Calculations on Gd2V2O7 in C2 with r²SCAN+U yield an n-type DOS effective mass of 8.1 mₑ, a conduction band effective density of states N_c at room temperature of 5.8e+20 cm^-3, a ΔE to next CB (same spin) of 0.01 eV, an energy separation to the opposite-spin conduction band minimum of 1.00 eV, a valence-band hole effective mass of 4.3 mₑ and a hole DOS mass m_dh of 3.0 mₑ.

Calculations on HfTe in P4/nmm with rev-vdW-DF2 yield a ΔE_f of -0.69 eV atom⁻¹.

Calculations on Mg3Se2S in Immm with r²SCAN yield a C11 of 139 GPa, a C12 of 39.1 GPa, a C13 of 33.2 GPa, a C22 of 131 GPa, a C23 of 39.4 GPa and a C33 of 137 GPa.

Calculations on Zr5MoZn4 in #123 with r²SCAN yield a Zr 4d PDOS at E_F (states/eV/Zr atom) of 0.62, a Mo 4d PDOS at E_F (states/eV/Mo atom) of 0.93 and a Zn 3d PDOS at E_F (states/eV/Zn atom) of 0.011.

Calculations on K2PrIO6 in #225 with r²SCAN (remark: 4f levels left out) yield an energy above the hull (EAH) of 0.0 meV per atom, a volumetric mass density of 4.85 g cm⁻³ and a formation energy with SOC of -1.808 eV atom⁻¹.

Calculations on RbEr(SeO3)Cl2 in P21/c with r²SCAN yield a cell volume per atom of 23.7 A^3/atom.

With HSE06 + spin-orbit coupling, we obtain for holes in SrNbO2N in Ima2 a max. power factor/τ (T = 300 K) of 17 ×10¹⁰ W/(m K² s), a max. power factor/τ (T = 600 K) of 36 ×10¹⁰ W/(m K² s) and a max. power factor/τ (T = 900 K) of 52 ×10¹⁰ W/(m K² s).

Calculations on the (10-10) surface of BaSrZn2Sn2 in P-3m1 (ending in Zn (out of ZnSn) over Sn (out of ZnSn) and BaSr) with r²SCAN yield a change in distance of the outermost Zn atoms from the slab midplane on relaxation of -0.37 angstrom.

Calculations on LaCu3Si in Cmcm with r²SCAN yield a real permittivity ε′ at 633 nm of -9.2 and an imaginary relative permittivity (2nk) at 633 nm of 12.

With r²SCAN, we obtain for Sc2MgPt in P4/mmm a size of the Mg NMR quadrupolar coupling C_Q of 4.31 MHz and a highest nuclear quadrupole resonance frequency of magnesium of 1.29 MHz.

Calculations on Ta3Al5 in Cmmm with r²SCAN yield a C11 of 253 GPa, a C12 of 83.9 GPa, a C13 of 144 GPa, a C22 of 228 GPa, a C23 of 119 GPa and a C33 of 199 GPa.

With HSE06 + spin-orbit coupling, we obtain for holes in SrCuAs in P63/mmc a Seebeck coefficient at 600 K and a carrier concentration of 1e+18 cm⁻³ of 365 μV K⁻¹, a Seebeck coefficient at 600 K and a carrier concentration of 1e+19 cm⁻³ of 252 μV K⁻¹ and a Seebeck coefficient at 600 K and a carrier concentration of 1e+20 cm⁻³ of 116 μV K⁻¹.

With r²SCAN + spin-orbit coupling, we obtain for Nb2Fe3Zn in #166 an orbital magnetic moment of niobium with spins along c of -0.011 μB and a Nb orbital magnetic moment (spin quantization axis along a) of -0.008 μB.

Calculations on GaAlO3 in #33 with r²SCAN shifted to the HSE06 gap yield a static refractive index n(0) of 1.79, a high-frequency dielectric constant ε_∞ of 3.20, an index of refraction at 589 nm of 1.81, a long-wavelength refractive-index anisotropy of 0.009, a birefringence at 589 nm of 0.009 and an Abbe no. of 61.

With PBEsol, we obtain for Mg3Zn2 in #164 a bulk modulus of 49 GPa.

With r²SCAN, we obtain for V15Cr in #65 a V 3d PDOS per atom integrated over occupied states of 4.0, a centre of gravity of the occupied V 3d states with respect to the Fermi energy of -1.44 eV, a Cr 3d PDOS per atom integrated over occupied states of 5.3 and a centre of gravity of the occupied Cr 3d states with respect to the Fermi energy of -1.52 eV.

Calculations on a neutral Re vacancy defect in ZrReSe4 in #2 (36-atom cell, from the pure elements) with r²SCAN (remark: doubtful: it includes the strain energy of another functional's geometry) yield a ΔE_f of 2.83 eV.

With HSE06 + spin-orbit coupling, we obtain for electrons in Ba3LaScS6 in #167 a Seebeck coefficient at 900 K and a carrier concentration of 1e+18 cm⁻³ of -722 μV K⁻¹, a Seebeck coefficient at 900 K and a carrier concentration of 1e+19 cm⁻³ of -524 μV K⁻¹, a Seebeck coefficient at 900 K and a carrier concentration of 1e+20 cm⁻³ of -324 μV K⁻¹ and a Seebeck coefficient at 900 K and a carrier concentration of 1e+21 cm⁻³ of -111 μV K⁻¹.

Calculations on Si4GeSn3 in Pmm2 (at 0.5 GPa) with r²SCAN yield a lowest zone-centre optic mode frequency (negative when imaginary) of 68.36 1/cm.

With r²SCAN, we obtain for CeNF in #129 a vibrational free energy F_vib at T = 50 K of 51 meV per atom, a vibrational free energy F_vib at T = 100 K of 49 meV per atom, a vibrational free energy F_vib at T = 200 K of 38 meV per atom, a vibrational free energy F_vib at T = 298 K of 17 meV per atom, a vibrational free energy F_vib at T = 600 K of -84 meV per atom and a vibrational free energy F_vib at T = 1000 K of -276 meV per atom.

With r²SCAN, we obtain for TiVMoMn in #99 a hyperbolic window width of 0.00 eV and a mean imaginary dielectric constant ε₂ due to interband transitions at wavelengths of 800 to 2500 nm of 48.

Calculations on SbSeS5 in #1 with r²SCAN+rVV10 yield a cell volume per atom of 28.3 A^3/atom.

With r²SCAN, we obtain for Mg3Ag6In in P21/m a ΔE_f of -0.14 eV atom⁻¹.

Calculations on Sc6ReO12 in #148 with r²SCAN yield a C15 of 18.1 GPa.

With r²SCAN+rVV10, we obtain for K6InSb3 in #1 a ΔE_f of -0.58 eV atom⁻¹.

Calculations on Nb2RuCo in #123 with PBEsol+DMFT yield a calculated E_g of 0.00 eV.

With PBEsol+DMFT, we obtain for Mn2CoAl2B2 in Cmmm a maximum PM-phase persistent d-shell moment of 0.437 μB, a maximum short-time (τ = 0) d-shell moment of 1.873 μB and a mass enhancement factor of 1.620.

With r²SCAN+rVV10, we obtain for BiC3N3H6S6 in #2 a principal component of the electric field gradient at the bismuth site of 4.13 ×10²¹ V/m², an asymmetry parameter η of the Bi EFG tensor of 0.81, a size of the Bi NMR quadrupolar coupling C_Q of 42.1 MHz and a highest nuclear quadrupole resonance frequency of bismuth of 6.64 MHz.

Calculations on Li3Al2 in #166 with vdW-DF3-opt2 yield a unit-cell parameter a of 4.441 angstrom and a c lattice constant of 13.973 angstrom. In the lab, it shows a = 4.482, c = 14.18 Å (powder X-ray diffraction).

Calculations on RbLiGa2S4 in I-4 (+1% biaxial strain in the (100) plane) with r²SCAN yield a cell volume per atom of 24.1 A^3/atom.

Calculations on Be3(AsO4)2·2H2O in C2/c with HSE06 yield a high-frequency dielectric constant ε_∞ of 2.55, a refractive index n of 1.60, an optical anisotropy Δn of 0.012, a below-gap reflectance of 0.053 and an electronic polarizability α_e of 15.3 Å³ per formula unit.

Calculations on RbCaCdCl5 in C2/c with r²SCAN+rVV10 yield an n-type DOS effective mass of 0.54 mₑ, a conduction band effective density of states N_c at room temperature of 9.9e+18 cm^-3, an energy offset of the second conduction band from the first of 0.82 eV, a valence-band hole effective mass of 6.8 mₑ, a hole DOS mass m_dh of 7.4 mₑ and an effective valence band density of states (300 K) of 5e+20 cm^-3.